DFT-r2SCAN predicts that La2RhGa12 (space group P4/nbm, No. 125) has a La-5d N(E_F) per eV per La atom of 0.24, a La-4f N(E_F) per eV per La atom of 0.075, a Rh-4d N(E_F) per eV per Rh atom of 0.17, a Ga-4s N(E_F) per eV per Ga atom of 0.027 and a Ga-4p N(E_F) per eV per Ga atom of 0.13.
r²SCAN+rVV10 predicts that C12H30IN6NaO6 (space group R-3) has an O–H nearest-neighbor distance of 1.01 Å, a N–H nearest-neighbor distance of 1.02 Å, a C–H nearest-neighbor distance of 1.10 Å, a Na–O nearest-neighbor distance of 2.37 Å and a H–I nearest-neighbor distance of 2.94 Å.
DFT-HSE06 predicts that Ca2FeO4 (space group Pbam) has a highest Fe on-site moment magnitude within atom-centered spheres of 3.32 μ_B and a highest O on-site moment magnitude within atom-centered spheres of 0.13 μ_B.
DFT-r2SCAN predicts that the (101) surface of Mo2O5 (space group I-4) has a surface energy γ of 0.79 J/m^2.
HSE06+BSE predicts that Ne (space group Fm-3m) has a binding energy of the lowest Q = 0 exciton of 3.975 eV, an energy of the lowest optically active exciton of 10.68 eV and a refractive index n at 589 nm with electron-hole interaction of 1.160. Experimentally, Ne (Fm-3m) has an exciton binding of 4.22 eV (by optical transmission, on a film).
DFT-HSE06 gives CaPb(AsO4)2 (space group I-4m2, No. 119) a theoretical minimum vertical gap between the valence and conduction bands of 1.94 eV.
DFT-r2SCAN gives Ca5Ga3 (space group I4/mcm, No. 140) a square root of the per-axis mean-square displacement (MSD) of Ca at 0 K of 0.059 Å and a square root of the per-axis mean-square displacement (MSD) of Ga at 0 K of 0.051 Å.
DFT-r2SCAN predicts that SrAg2In (space group Pnma) has a reflectivity for light of wavelength 450 nm of 64 %, a reflectivity for light of wavelength 550 nm of 64 %, a reflectivity for light of wavelength 633 nm of 62 % and a reflectivity for light of wavelength 650 nm of 62 %.